{"compound": "ScNb3C4", "space_group": "Cmmm", "method": "r2SCAN meta-GGA", "a* − b*": 3.1}
{"compound": "FeNi₅V₄", "space_group": "P4/mmm", "method": "r2SCAN meta-GGA", "theoretical energy gap [eV]": 0.0}
{"compound": "Co₆InMn₅", "space_group": "Cmmm", "method": "DFT (PBEsol)", "ΔHf [eV per atom]": 0.0}
{"compound": "FHKRb", "space_group": "R3m", "method": "r2SCAN meta-GGA", "ΔHf [eV per atom]": -1.6}
{"compound": "C₄H₁₈Ca₂Cl₄O₈", "space_group": "P2₁/c", "method": "r2SCAN+rVV10 shifted to the HSE06 gap", "n at 589 nm along the indicatrix axis 24° from the crystallographic c axis": 1.58, "real part of the refractive index for E ∥ b at 589 nm": 1.61, "index of refraction at 589 nm along a principal axis tilted 20° from a": 1.62}
{"compound": "BaNdNpO6", "space_group": "P-31c", "method": "r2SCAN meta-GGA", "hole effective mass mh* in the (001) plane [mₑ]": 9.7, "m*h,∥c [mₑ]": 2.3}
{"compound": "BaNi4O8", "space_group": "R-3m", "system": "O 1s core level, reference: IrO2, in space group 136", "method": "r2SCAN meta-GGA", "core-level binding energy shift due to initial-state effects [eV]": -1.08}
{"compound": "Pd2MgCu3", "space_group": "P4/mmm", "method": "DFT (PBEsol)", "lowest q = 0 optical phonon frequency ν_opt (minus sign if imaginary) [cm⁻¹]": 100.1}
{"compound": "Bi₂MoO₆", "space_group": "Cmce", "method": "r2SCAN meta-GGA", "volume per atom [Å³ per atom]": 13, "expt.": "Bi2MoO6 (Pca21): volume = 13.64 Å³/atom (diffraction)"}
{"compound": "Ag₂Pd₃Te₈", "space_group": "C2/m", "method": "r2SCAN+rVV10", "free-carrier plasma frequency [eV]": 2.77, "root mean square (RMS) electron velocity on the Fermi surface [×10⁵ m/s]": 4.26, "bulk resistivity × electron mean free path [×10⁻¹⁶ Ω m²]": 28.7, "minimum plasma frequency [eV]": 2.29, "max. plasma freq. [eV]": 3.04, "ρ0λ along the best axis [×10⁻¹⁶ Ω m²]": 25.0}
{"compound": "F-43m SiC(110) on I-43d Bi4Si3O12(110)", "method": "r2SCAN+rVV10 with HSE06 band edges", "barrier height for holes going from SiC to Bi₄Si₃O₁₂ [eV]": 1.73}
{"compound": "tricopper arsenide", "space_group": "Pm3̄m", "method": "r2SCAN meta-GGA", "density of states at the Fermi level [per eV per atom]": 0.28}
{"compound": "HgMgTe₂", "space_group": "P4̄m2", "method": "r2SCAN and r2SCAN+rVV10", "ε∞": 7.91, "lattice contribution to the permittivity ε_latt": 5.53, "n": 2.81, "birefringence": 0.092, "electronic zero-frequency reflectivity R(0)": 0.226, "electronic polarizability αe [Å³ per formula unit]": 22.7}
{"compound": "H₆InIr", "space_group": "C2", "method": "HSE06 hybrid DFT", "theoretical minimum direct energy gap [eV]": 4.65, "bandgap calculated with spin–orbit coupling (SOC) [eV]": 3.36, "theoretical SOC-corrected minimum direct gap [eV]": 4.47}
{"compound": "Li₃ScSe₃", "space_group": "R3̄", "method": "r2SCAN shifted to the HSE06 gap", "long-wavelength limit of the optical refractive index n∞": 2.33, "ε∞": 5.41, "589 nm refractive index": 2.49, "zero-frequency electronic birefringence Δn(0)": 0.007, "double refraction for 589 nm light": 0.016, "Vd": 10}
{"compound": "TiTaCo6", "space_group": "Fm-3m", "method": "DFT (PBEsol)", "net magnetization [μ_B/atom]": 0.0}
{"compound": "monoclinic silicon pyrophosphate", "method": "r2SCAN meta-GGA", "Fröhlich α (electrons)": 1.80, "e⁻ polaron binding energy [meV]": 201, "electron polaron effective mass [mₑ]": 0.75, "averaged LO-phonon energy ELO [meV]": 108}
{"compound": "AuCaPbZn₂", "space_group": "I4mm", "method": "rMS-RPBEl", "volume per atom [Å³ per atom]": 23}
{"compound": "HoLi₃Sb₂", "space_group": "P3̄m1", "system": "missing Li atom, site 1a at 0 0 0", "method": "HSE06 hybrid DFT", "remark": "4f levels left out", "(-/0) defect level above the top of the valence band [eV]": 0.00, "(-/0) defect level below the bottom of the conduction band [eV]": 0.14}
{"compound": "dibarium silicide", "space_group": "Fm3̄m", "method": "r2SCAN meta-GGA", "compression modulus [GPa]": 22}
{"compound": "As₄CdSi₂Zn", "space_group": "I4̄", "method": "r2SCAN+rVV10", "compression modulus [GPa]": 75}
{"compound": "Cd₂CsNa", "space_group": "R3m", "method": "vdW-DF3-opt2", "ΔHf [eV per atom]": -0.1}
{"compound": "Ba2S3", "space_group": "I41md", "method": "r2SCAN with spin–orbit coupling", "Seebeck coefficient at zero doping and T = 900 K [μV K⁻¹]": -472}
{"compound": "Ag₃F₄Li", "space_group": "Pmn2₁", "method": "r2SCAN meta-GGA", "hole eff. mass (a direction) [mₑ]": 10, "mh* along b [mₑ]": 11, "m*h,∥c [mₑ]": 36}
{"compound": "GaVZn", "space_group": "P4/nmm", "method": "r2SCAN meta-GGA", "net magnetization [μ_B/atom]": 0.0}
{"compound": "GaIr₂Mn", "space_group": "Fm3̄m", "method": "r2SCAN meta-GGA", "average Bader volume per Ir atom [Å^3]": 18.1, "average Bader volume per Mn atom [Å^3]": 9.2, "average Bader volume per Ga atom [Å^3]": 10.0}
{"compound": "BHfRh₂Ru", "space_group": "P4/mmm", "method": "r2SCAN meta-GGA", "zz component of the Hf electric-field-gradient tensor in its principal axis system [×10²¹ V/m²]": 3.71, "η of the EFG at Hf": 0.00, "magnitude of e²qQ/h at the Hf site [MHz]": 303, "maximum hafnium nuclear quadrupole resonance (NQR) frequency [MHz]": 64.8, "zz component of the Ru electric-field-gradient tensor in its principal axis system [×10²¹ V/m²]": -6.10, "η of the EFG at Ru": 0.00}
{"compound": "AsK₂Mg₂P", "space_group": "P4mm", "system": "Al dopant on a Mg site, in the growth that favours it most", "method": "r2SCAN+rVV10 with HSE06 band edges", "charge-state +1 formation energy (EF at the VB maximum) [eV]": -1.10, "charge-state 0 formation energy (EF at the VB maximum) [eV]": 1.14}
{"compound": "AmCl₆CuFr₂", "space_group": "Fm3̄m", "method": "r2SCAN+rVV10", "magnetization [T]": 0.24, "spin polarization ratio at the Fermi level [%]": 100}
{"compound": "Al2NP", "space_group": "Pmn21", "method": "B3LYP", "theoretical energy gap [eV]": 1.6}
{"compound": "F₆GeLiRb", "space_group": "P312", "method": "PET-MAD-S 1.6 (machine-learned potential)", "compression modulus [GPa]": 31}
{"compound": "Ga₂InPt₈", "space_group": "C2/m", "method": "r2SCAN meta-GGA", "free-carrier plasma frequency [eV]": 3.86, "root mean square (RMS) electron velocity on the Fermi surface [×10⁵ m/s]": 3.99, "bulk resistivity × electron mean free path [×10⁻¹⁶ Ω m²]": 14.7, "minimum plasma frequency [eV]": 3.46, "max. plasma freq. [eV]": 4.39, "ρ0λ along the best axis [×10⁻¹⁶ Ω m²]": 11.8}